DFT results

Measurements on unstrained Li (Im-3m) find a plasma energy of 6.4 eV (by fitting optical data) and a plasma energy of 6.4 eV (Drude fit to optical data). DFT (PBE) gives hcp Li (uniaxial ε_[0001] = +3%, ε⊥ = 0) a density of states N(E) averaged over approximately EF ± 0.2 eV of 0.482 states/eV per atom, a mean Fermi velocity ⟨vF⟩ of 7.920 10⁵ m/s, a directionally averaged bare plasma frequency of 6.553 eV, a Drude ħω_p (ab-plane component) of 6.647 eV, a free-carrier plasma energy in the c direction of 6.361 eV and a ⟨ρλ⟩ (orientational average) of 9.750 10⁻¹⁶ Ω m².
DFT (r2SCAN) gives RbHo(SO4)2 (P-3m1) a formation energy per atom of -2.3 eV per atom.
DFT (PBEsol) gives C11b WSi₂ a density of states N(E) averaged over approximately EF ± 0.2 eV of 0.090 states/eV per atom.
r²SCAN+rVV10 gives Sc₂GeBr₂ (R3̄m, rhombohedral) a magnetic moment per atom of 0.0 μB/atom.
DFT (r2SCAN) gives KSbTe₂ (Fdd2, orthorhombic) a high-frequency dielectric constant ε∞ of 9.21.
hybrid DFT (HSE06) predicts that RbMnCl3 (Pm-3m) has a calculated minimum vertical gap between the valence and conduction bands of 5.63 eV.
r²SCAN with independent particles and HSE06's gap predicts that MgAsS₃ (C2/m, monoclinic) has an independent-particle electronic dielectric constant of 5.53, a Vd of 13.9, a difference in optical absorption threshold between polarizations of 0.12 eV and an absorption coefficient at 589 nm of 0.00 per μm.
hybrid DFT (HSE06) predicts that SrPbAlNbO6 (F-43m) has a calculated minimum vertical gap between the valence and conduction bands of 4.47 eV and a calculated band gap with SOC of 4.17 eV.
DFT (PBE) gives TaV₂B₄ (Immm, orthorhombic) a modulus of elasticity in shear of 223.8 GPa and a Young's modulus E of 532 GPa.
DFT (r2SCAN) gives Ba₅PdHgPb (Fmmm, orthorhombic) a volumetric mass density of 6.15 g cm⁻³ and an atomisation energy per atom of 2.75 eV per atom.
DFT (r2SCAN) predicts that Ba₂OI₂ (Ibam, orthorhombic) has a frequency of the highest optical mode at q = 0 neglecting LO–TO splitting of 384 1/cm, a phonon frequency ω of the strongest Raman-active mode with 120 < ω < 400 cm⁻¹ of 238 1/cm, a Raman scattering efficiency of the strongest peak in the 120–400 cm⁻¹ range of 131.2 10⁻⁹ per cm and steradian, a total Raman scattering efficiency in the 120–400 cm⁻¹ range (excluding LO modes) of 303.8 10⁻⁹ per cm and steradian and an integrated intensity of the strongest Raman peak between 120 and 400 cm⁻¹ relative to the whole spectrum of 33 %.
hybrid DFT (HSE06) gives Rb₃Mg₂Cl₂F₉ (I4/mmm, tetragonal) a calculated energy gap of 5.2 eV.
SevenNet-0 (machine-learned potential) gives SnCN₂ (R3̄m, rhombohedral) an atomic volume of 17 A^3/atom.
DFT (r2SCAN) gives Ba₂AuTl (Cmcm, orthorhombic) an atomic volume of 35 A^3/atom.
Experimentally, LiNO3 (R-3c) has a formation enthalpy of -482 kJ/mol (298 K). DFT (PBE) predicts that LiNO3 (R-3c) has a formation energy per atom of -1.0 eV per atom.
HSE (33% exact exchange) defect energies in mass action predicts that SnS, doped with 10^18.4 cm⁻³ Na, grown at 300 °C with anion share 1 has a base-10 logarithm of the hole concentration per cm³ of 18.44 and a supersaturation expressed as a chemical potential difference of -0.138 eV.
hybrid DFT (HSE06) gives AcCuCl₄ (I4₁/a, tetragonal) a calculated energy gap of 4.5 eV.
PBEsol+D3(BJ) predicts that K₈Te₃Se (Pm3̄m, cubic) has a formation energy per atom of -1.1 eV per atom.
hybrid DFT (HSE06) gives MgPtS₂ (C2/m, monoclinic) a calculated minimum vertical gap between the valence and conduction bands of 2.42 eV.
a learned potential, quasi-harmonic to first order, on a structure that the potential relaxed and DFT didn't gives Lu₃MnPd₈Sn₄ (Pm3̄m, cubic) a mean linear thermal expansivity at 300 K calculated with a machine-learned force field (MLFF) of 16.2 10⁻⁶/K, a MLIP-predicted mean CLTE, 300 K to 1000 K of 16.4 10⁻⁶/K, a thermodynamic Grüneisen parameter at 300 K computed with a machine-learned interatomic potential of 2.83, an αV KT (300 K, ML potential) of 6.46 MPa/K, an αa(300 K) from a machine-learned interatomic potential of 16.2 10⁻⁶/K and a linear thermal expansion coefficient along the b axis at 300 K from a machine-learned potential of 16.2 10⁻⁶/K.
HSE06, on the structure from r²SCAN gives MgAl2Se4 (R-3m) a high-frequency dielectric constant (HSE06) of 5.06.
DFT (PBEsol) gives AlTaCN (P3m1, trigonal) a K0 of 200 GPa.
DFT (r2SCAN) predicts that PaMnB₂ (Pnma, orthorhombic) has a volumetric mass density of 11.09 g cm⁻³, an atomisation energy per atom of 5.93 eV per atom and a DOS at EF of 0.094 per eV per atom.
r²SCAN+rVV10 gives AgTe₂ (P2₁/c, monoclinic) a volumetric mass density of 7.28 g cm⁻³, a decomposition energy (negative if stable) of 34 meV/atom, an atomisation energy per atom of 2.73 eV per atom and a DOS at EF of 0.37 per eV per atom.
When AlN (2H, P63mc) at ambient pressure is measured, the thermal conductivity is 2.85 W/(cm K). When AlN (P63mc) at ambient pressure is measured, the thermal conductivity is 285 W/(m K) (300 K) and the thermal conductivity is 180 W/(m K) (substrate ceramic). DFT (PBEsol) gives wurtzite AlN (P6₃mc, hexagonal) (5 GPa) a lowest zone-center optical phonon frequency (negative if imaginary) of 235.3 1/cm, a lattice thermal conductivity (κxx + κyy + κzz)/3 at 300 K of 360.6 W/m·K, a phonon thermal conductivity perpendicular to the c-axis at 300 K of 372.3 W/m·K, a κL,c(300 K) of 337.2 W/m·K and a κl,avg (300 K, no isotope scattering) of 361.1 W/m·K.
G0W0 from r²SCAN predicts that Be2PdS3 (P42/mmc) (start: r²SCAN) has a smallest direct quasiparticle gap from G0W0 on top of r2SCAN of 2.41 eV and an energy of the minimum direct gap above Eg in r²SCAN-based G₀W₀ of 0.03 eV.
DFT (PBEsol) predicts that Ga3Sb2As (I-4m2) has a Voigt–Reuss–Hill shear modulus of 32.92 GPa, an aggregate Young's modulus Y (VRH) of 82.57 GPa, an elastic stiffness coefficient c11 of 104.0 GPa, an elastic stiffness coefficient c12 of 23.66 GPa, an elastic stiffness coefficient c13 of 40.28 GPa and an elastic stiffness coefficient c33 of 86.64 GPa.
PBEsol+D3(BJ) gives KLaS2 (R-3m) (+4.5% biaxial strain in the (0001) plane, other dimensions held) a calculated lowest direct band-gap energy E_dir of 2.863 eV.
Experimentally, ZnS (F-43m) has a volume of 20.51 Å³/atom (diffraction). SevenNet-0 (machine-learned potential) gives zinc blende ZnS (F4̄3m, cubic) an atomic volume of 20 A^3/atom.
In the lab, Rb2MnCl4 (K2NiF4 type, I4/mmm) shows a density of 2.96 g/cm³ (pycnometry). DFT (PBE) predicts that Rb₂MnCl₄ (P2₁/m, monoclinic) has a volumetric mass density of 2.53 g cm⁻³, a decomposition energy (negative if stable) of -10 meV/atom and an atomisation energy per atom of 3.25 eV per atom.
In the lab, NaLiSO4 (trigonal 3m, P31c) shows a refractive index of 1.49 (in the basal plane). r²SCAN, of the electrons alone, at long wavelengths gives NaLiSO₄ (P1, triclinic) an optical index n of 1.488 and a birefringence magnitude of 0.009.
Experimentally, TiAl (tetragonal P4/mmm) has a = 2.831, c = 4.067 Å (phase in multiphase Ta-doped Ti-Al alloy, XRD Rietveld refinement). Experimentally, TiAl (γ, P4/mmm) has a density of 3.83 g/cm³. DFT (PBEsol) gives L10 TiAl a volumetric mass density of 3.939 g cm⁻³, an average nearest-neighbour interatomic distance of 2.798 Å, a lattice parameter a of 2.798 Å, a lattice constant c of 4.031 Å and a ⟨d⟩ from the Al site to its 12 NNs of 2.815 Å.